DFT results

Compound, Symmetry, Theory, Result, lab value
tetragonal EuYTl2, "P4/mmm, #123", r²SCAN, "plasma frequency ω_p 4.21 eV; RMS Fermi velocity 5.63 ×10⁵ m/s; ρ_0λ product 17.0 ×10⁻¹⁶ Ω m²; minimum plasma frequency 3.72 eV; ω_p,max 4.44 eV; figure of merit ρλ along the optimal transport axis 15.4 ×10⁻¹⁶ Ω m²", -
NbNi4In, Cmcm, r²SCAN, "plasma frequency ω_p 3.10 eV; RMS Fermi velocity 4.27 ×10⁵ m/s; ρ_0λ product 23.2 ×10⁻¹⁶ Ω m²; minimum plasma frequency 2.35 eV; ω_p,max 3.71 eV; figure of merit ρλ along the optimal transport axis 16.4 ×10⁻¹⁶ Ω m²", -
monoclinic AuSn4Se2S, "P2/m, #10", r2SCAN+rVV10, "plasma frequency ω_p 4.68 eV; RMS Fermi velocity 8.29 ×10⁵ m/s; ρ_0λ product 20.0 ×10⁻¹⁶ Ω m²; minimum plasma frequency 4.52 eV; ω_p,max 4.96 eV; figure of merit ρλ along the optimal transport axis 17.2 ×10⁻¹⁶ Ω m²", -
tetragonal GdRhSi3, "I4mm, #107", r²SCAN, "plasma frequency ω_p 3.94 eV; RMS Fermi velocity 5.82 ×10⁵ m/s; ρ_0λ product 20.0 ×10⁻¹⁶ Ω m²; minimum plasma frequency 3.22 eV; ω_p,max 4.25 eV; figure of merit ρλ along the optimal transport axis 17.7 ×10⁻¹⁶ Ω m²", -
Mg3NiPt2, Cmmm, r²SCAN, "plasma frequency ω_p 6.20 eV; RMS Fermi velocity 9.85 ×10⁵ m/s; ρ_0λ product 13.0 ×10⁻¹⁶ Ω m²; minimum plasma frequency 5.64 eV; ω_p,max 7.01 eV; figure of merit ρλ along the optimal transport axis 10.0 ×10⁻¹⁶ Ω m²", -
cubic UCo4Sn, "F-43m, #216", r²SCAN, plasma frequency ω_p 1.21 eV; RMS Fermi velocity 0.80 ×10⁵ m/s; ρ_0λ product 31.2 ×10⁻¹⁶ Ω m²; transport spin polarization -70 %, -
HfMn2Pt9, P4/mmm, r²SCAN, "plasma frequency ω_p 4.26 eV; RMS Fermi velocity 3.84 ×10⁵ m/s; ρ_0λ product 11.8 ×10⁻¹⁶ Ω m²; minimum plasma frequency 3.83 eV; ω_p,max 4.46 eV; figure of merit ρλ along the optimal transport axis 10.8 ×10⁻¹⁶ Ω m²", -
tetragonal Au4InSn2Bi, "I4/mmm, #139", r²SCAN, "plasma frequency ω_p 8.10 eV; RMS Fermi velocity 12.1 ×10⁵ m/s; ρ_0λ product 9.61 ×10⁻¹⁶ Ω m²; minimum plasma frequency 8.09 eV; ω_p,max 8.11 eV; figure of merit ρλ along the optimal transport axis 9.39 ×10⁻¹⁶ Ω m²", -
tetragonal TmAu2, "I4/mmm, #139", r²SCAN, "plasma frequency ω_p 5.20 eV; RMS Fermi velocity 8.10 ×10⁵ m/s; ρ_0λ product 15.5 ×10⁻¹⁶ Ω m²; minimum plasma frequency 5.14 eV; ω_p,max 5.33 eV; figure of merit ρλ along the optimal transport axis 13.8 ×10⁻¹⁶ Ω m²", -
cubic CmAg5, "F-43m, #216", r²SCAN, plasma frequency ω_p 3.99 eV; RMS Fermi velocity 4.87 ×10⁵ m/s; ρ_0λ product 17.7 ×10⁻¹⁶ Ω m²; transport spin polarization 15 %, -
monoclinic Pd5Pt5Cu2, "C2/m, #12", r²SCAN, "plasma frequency ω_p 4.64 eV; RMS Fermi velocity 3.18 ×10⁵ m/s; ρ_0λ product 8.70 ×10⁻¹⁶ Ω m²; minimum plasma frequency 3.87 eV; ω_p,max 4.99 eV; figure of merit ρλ along the optimal transport axis 7.79 ×10⁻¹⁶ Ω m²", -
orthorhombic Zr3Ni2, "Immm, #71", r²SCAN, "plasma frequency ω_p 3.76 eV; RMS Fermi velocity 3.42 ×10⁵ m/s; ρ_0λ product 12.6 ×10⁻¹⁶ Ω m²; minimum plasma frequency 2.99 eV; ω_p,max 4.52 eV; figure of merit ρλ along the optimal transport axis 9.03 ×10⁻¹⁶ Ω m²", -
orthorhombic AuTeO4, "Cmmm, #65", r2SCAN+rVV10, "plasma frequency ω_p 2.56 eV; RMS Fermi velocity 3.13 ×10⁵ m/s; ρ_0λ product 25.3 ×10⁻¹⁶ Ω m²; minimum plasma frequency 1.56 eV; ω_p,max 3.42 eV; figure of merit ρλ along the optimal transport axis 14.7 ×10⁻¹⁶ Ω m²", -
monoclinic Mg8In2Sb, "C2/m, #12", r²SCAN, "plasma frequency ω_p 5.97 eV; RMS Fermi velocity 8.76 ×10⁵ m/s; ρ_0λ product 12.8 ×10⁻¹⁶ Ω m²; minimum plasma frequency 5.60 eV; ω_p,max 6.15 eV; figure of merit ρλ along the optimal transport axis 12.2 ×10⁻¹⁶ Ω m²", -
YPdAl11, C2/m, r²SCAN, "plasma frequency ω_p 5.90 eV; RMS Fermi velocity 7.33 ×10⁵ m/s; ρ_0λ product 11.1 ×10⁻¹⁶ Ω m²; minimum plasma frequency 4.75 eV; ω_p,max 6.96 eV; figure of merit ρλ along the optimal transport axis 8.35 ×10⁻¹⁶ Ω m²", -
La4CoAu, C2/c, r²SCAN, "plasma frequency ω_p 2.03 eV; RMS Fermi velocity 2.32 ×10⁵ m/s; ρ_0λ product 29.5 ×10⁻¹⁶ Ω m²; minimum plasma frequency 1.78 eV; ω_p,max 2.21 eV; figure of merit ρλ along the optimal transport axis 24.9 ×10⁻¹⁶ Ω m²", -
orthorhombic HfRhPdCu, "Pmmm, #47", r²SCAN, "plasma frequency ω_p 2.73 eV; RMS Fermi velocity 5.05 ×10⁵ m/s; ρ_0λ product 40.7 ×10⁻¹⁶ Ω m²; minimum plasma frequency 2.56 eV; ω_p,max 2.91 eV; figure of merit ρλ along the optimal transport axis 38.8 ×10⁻¹⁶ Ω m²", -
tetragonal LaCuGa2Al4, "P4/mmm, #123", r²SCAN, "plasma frequency ω_p 3.72 eV; RMS Fermi velocity 6.49 ×10⁵ m/s; ρ_0λ product 25.2 ×10⁻¹⁶ Ω m²; minimum plasma frequency 3.23 eV; ω_p,max 3.95 eV; figure of merit ρλ along the optimal transport axis 23.4 ×10⁻¹⁶ Ω m²", -
tetragonal CaLaAg4Si4, "P4/mmm, #123", r²SCAN, "plasma frequency ω_p 4.27 eV; RMS Fermi velocity 7.17 ×10⁵ m/s; ρ_0λ product 20.3 ×10⁻¹⁶ Ω m²; minimum plasma frequency 3.93 eV; ω_p,max 4.42 eV; figure of merit ρλ along the optimal transport axis 19.4 ×10⁻¹⁶ Ω m²", -
tetragonal BaNi2As2, "I4/mmm, #139", r²SCAN, "plasma frequency ω_p 4.55 eV; RMS Fermi velocity 4.78 ×10⁵ m/s; ρ_0λ product 11.7 ×10⁻¹⁶ Ω m²; minimum plasma frequency 2.64 eV; ω_p,max 5.25 eV; figure of merit ρλ along the optimal transport axis 8.95 ×10⁻¹⁶ Ω m²", "plasma energy 4.33 eV (roughly, in the basal plane, from the sum rule up to 7,500 cm⁻¹, at 300 K, by optical reflectance, on a single crystal)"
tetragonal YSc2ZrSb2, "I4mm, #107", r²SCAN, "plasma frequency ω_p 2.53 eV; RMS Fermi velocity 2.75 ×10⁵ m/s; ρ_0λ product 22.4 ×10⁻¹⁶ Ω m²; minimum plasma frequency 1.64 eV; ω_p,max 2.87 eV; figure of merit ρλ along the optimal transport axis 17.8 ×10⁻¹⁶ Ω m²", -
monoclinic Ti2Nb4C3Sb3, "C2/c, #15", r²SCAN, "plasma frequency ω_p 3.56 eV; RMS Fermi velocity 4.96 ×10⁵ m/s; ρ_0λ product 20.9 ×10⁻¹⁶ Ω m²; minimum plasma frequency 3.42 eV; ω_p,max 3.74 eV; figure of merit ρλ along the optimal transport axis 19.4 ×10⁻¹⁶ Ω m²", -
Pd8As, I4/mmm, r²SCAN, "plasma frequency ω_p 4.49 eV; RMS Fermi velocity 3.10 ×10⁵ m/s; ρ_0λ product 8.94 ×10⁻¹⁶ Ω m²; minimum plasma frequency 4.35 eV; ω_p,max 4.77 eV; figure of merit ρλ along the optimal transport axis 8.34 ×10⁻¹⁶ Ω m²", -
monoclinic Zr2Co2Zn3, "C2/m, #12", r²SCAN, "plasma frequency ω_p 3.42 eV; RMS Fermi velocity 3.63 ×10⁵ m/s; ρ_0λ product 15.8 ×10⁻¹⁶ Ω m²; minimum plasma frequency 2.44 eV; ω_p,max 4.04 eV; figure of merit ρλ along the optimal transport axis 11.5 ×10⁻¹⁶ Ω m²", -